According to r²SCAN+rVV10, Y2Tc3Si (space group P6_3/mmc, #194) has a crystallographic density Dx of 7.78 g/cm3, an energy above the convex hull of competing phases of 37 meV per atom, a crystal binding energy relative to isolated atoms of 5.97 eV per atom and a total density of states (TDOS) at EF of 0.62 per eV per atom.
According to LDA (VWN), 1T-TaTe2 (space group P-3m1, #164) has a calculated E_gap of 0.00 eV. Measurements on TaTe2 (C2/m) find a band gap of 0 eV (metallic, no gap).
At the r²SCAN with HSE06 band edges level, H in an interstitial position in Sr3Ga4O9 (space group P-1, #2) (in the growth limit that most favours this defect) shows a charge-state +1 formation energy (EF at the VB maximum) of -2.03 eV and a charge-state -1 formation energy (EF at the VB maximum) of 5.27 eV.
At the DFT (LDA) level, CaSn2S3 (space group P-3m1, #164) shows an atomic volume of 23.0 Å³/atom.
At the r²SCAN+rVV10 level, Ba6P2Br3Cl (space group C2/m, #12) shows an atomic volume of 35.1 Å³/atom.
According to DFT-HSE06, Si substituting for Ge neighboring Si substituting for Ge in α-quartz GeO2 (space group P3_121, #152) (remark: shallow levels aren't counted) has a q (only stable state) of 0 e.
At the r²SCAN with HSE06 band edges level, an O monovacancy in Ca2GeO4 (space group Pnma, #62) (crystallographic site 8d, x/a = 0.16, y/b = 0.54, z/c = 0.28) (remark: further charges may be stable) shows an E(2+/0) - E_VBM of 2.57 eV and an E_CBM - E(2+/0) of 2.89 eV.
According to SevenNet-l3i5 (machine-learned potential), Ba6Sr2Pd (space group Fm-3m, #225) has a wavenumber of the lowest-lying optical phonon at the Brillouin zone centre (negative if imaginary) of 40.37 1/cm.
At the SevenNet-l3i5+D3(BJ) (machine-learned potential) level, Bi4S4Br2ICl (space group Fmm2) (remark: doubtful: it relaxed to a cell whose proportions differ from the given one's by over 8%) shows an atomic volume of 30.7 Å³/atom.
At the DFT-r2SCAN level, In3Ga3Sb2P4 (space group Cm, #8) shows a wavenumber of the lowest-lying optical phonon at the Brillouin zone centre (negative if imaginary) of 35.12 1/cm.
At the r²SCAN+U level, Fe3VSb2(PO4)6 (space group P1) shows an electric field gradient Vzz at V of -6.96 ×10²¹ V/m², an EFG asymmetry (V) of 0.96, a magnitude of the V quadrupole coupling constant of 8.75 MHz and a V NQR frequency ν_NQR (highest line) of 1.69 MHz.
At the DFT-r2SCAN level, the (100) surface of CoGeS (space group P21/c) (ending in Ge over Co) shows a vertical relaxation of surface germanium (negative towards the centre of the slab) of -0.24 Å.
According to r²SCAN+rVV10 with HSE06 band edges, O substituting for S in orthorhombic Sb2S3 (4c site (0.2, 0.25, 0.31)) (remark: further charges may be stable) has a spectral width of the emission at room temperature (h⁺ capture, initial q = -2) of 0.35 eV.
According to r²SCAN+rVV10, C14H12S6 (space group C2/c, #15) has an average atomic basin volume of carbon from Bader analysis of 10.0 Å³, an average atomic basin volume of hydrogen from Bader analysis of 6.8 Å³ and an average atomic basin volume of sulfur from Bader analysis of 25.6 Å³.
At the HSEsol level, Sr2ScBiO6 (space group Fm-3m, #225) shows a calculated E_gap of 4.12 eV.
According to DFT-PBEsol, YIn2S3 (space group P-3m1, #164) has a calculated E_gap of 0.00 eV.
According to r²SCAN with spin–orbit coupling, holes in In2GeTe4 (space group I-42m, #121) (remark: The undoped crystal's own electrons and holes change the coefficient by 10 μV/K or more up to 10¹⁹ per cm³ at 300 K, up to 10²⁰ at 600 K and up to 10²⁰ at 900 K, and the second set's often at heavier doping and lower temperature too. Those values, of which some even have their sign reversed, hang on the gap, and on giving electrons and holes the same relaxation time. r2SCAN usually makes a gap too narrow. HSE06 gives these bands a gap of 0.29 eV) has a thermopower at 600 K for a doping level of 1e+18 cm⁻³ of -34 μV K⁻¹, a thermopower at 600 K for a doping level of 1e+19 cm⁻³ of -8 μV K⁻¹, a thermopower at 600 K for a doping level of 1e+20 cm⁻³ of 153 μV K⁻¹ and a thermopower at 600 K for a doping level of 1e+21 cm⁻³ of 70 μV K⁻¹.
According to r²SCAN+D3(BJ), HfTiSeTe3 (space group Pm, #6) has an E_f of -1.02 eV per atom.
At the r²SCAN+U level, Zn2MnF6 (space group R3) shows an energy above the ground-state hull of 69 meV per atom and a crystallographic density Dx of 4.28 g/cm3.
According to DFT-r2SCAN, Sr4MgAu (space group P21/m) has a total spin moment (SOC included) of 0.12 μB per formula unit.
At the DFT-r2SCAN level, MoAs2 (space group C2/m) shows a Mo 4d PDOS per atom integrated over occupied states of 5.4, a Mo 4d-band center vs. EF (occupied states) of -3.09 eV, an As 4s PDOS per atom integrated over occupied states of 1.6, an As 4s-band center vs. EF (occupied states) of -11.75 eV, an As 4p PDOS per atom integrated over occupied states of 3.3 and an As 4p-band center vs. EF (occupied states) of -4.29 eV.
At the DFT-r2SCAN level, Ca2Cu3InGa4 (space group P-4m2) shows a Cu 3d PDOS per atom integrated over occupied states of 9.7, a Cu 3d-band center vs. EF (occupied states) of -3.28 eV, an In 5s PDOS per atom integrated over occupied states of 1.0, an In 5s-band center vs. EF (occupied states) of -6.35 eV, an In 5p PDOS per atom integrated over occupied states of 2.4 and an In 5p-band center vs. EF (occupied states) of -3.60 eV.
According to r²SCAN+U, Y3CoO6 (space group Cmc2_1, #36) has a magnetic moment of 0.40 μ_B/atom.
At the r²SCAN+rVV10 level, amorphous B61P22Ca17 oxide (remark: a learned potential made the glass) shows an average Z*(B) of 2.33 e, an average Z*(Ca) of 2.45 e, an average Z*(O) of -1.58 e and an average Z*(P) of 3.46 e.
At the DFT-r2SCAN level, Na3Th2NpN6 (space group C2/m, #12) shows a crystal binding energy relative to isolated atoms of 5.14 eV per atom, a crystallographic density Dx of 7.41 g/cm3 and a SOC-corrected formation energy of -1.149 eV per atom.
According to DFT-PBEsol, a (10-10) slab of HfZrSn (space group P-62m, #189) (13.3 Å thick film) has a near-Fermi-level density of states (DOS, window half-width ≈ 0.2 eV) of 0.895 states/eV per atom.
According to DFT-r2SCAN, ScAl3 (space group P6_3/mmc, #194) has a Sc 3d contribution to N(EF) in states per eV per Sc atom of 0.65 and an Al 3p contribution to N(EF) in states per eV per Al atom of 0.24.
At the DFT-r2SCAN level, TiCu7Al5 (space group Imm2) shows a C11 of 234 GPa, a C12 of 79.3 GPa, a C13 of 93.5 GPa, a C22 of 289 GPa, a C23 of 57.8 GPa and a C33 of 275 GPa.
At the DFT-r2SCAN level, a (01-12) slab of Ta3CoB5 (space group R32, #155) (spin-unpolarized) shows a surface energy of 2.96 J/m².
According to r²SCAN+rVV10, CsYMgS3 (space group Cmcm, #63) has an energy above the ground-state hull of 40 meV per atom, a crystal binding energy relative to isolated atoms of 4.67 eV per atom and a crystallographic density Dx of 3.39 g/cm3.
According to DFT-r2SCAN, YAlTe3 (space group Pnma, #62) has an atomic volume of 33.6 Å³/atom.
According to HSE06+D3, C12H9NOS2 (space group P2_1/c, #14) (at 2 GPa) has a calculated minimum vertical band gap of 3.414 eV and an orientationally averaged effective hole mass (harmonic average) of 1.493 m0.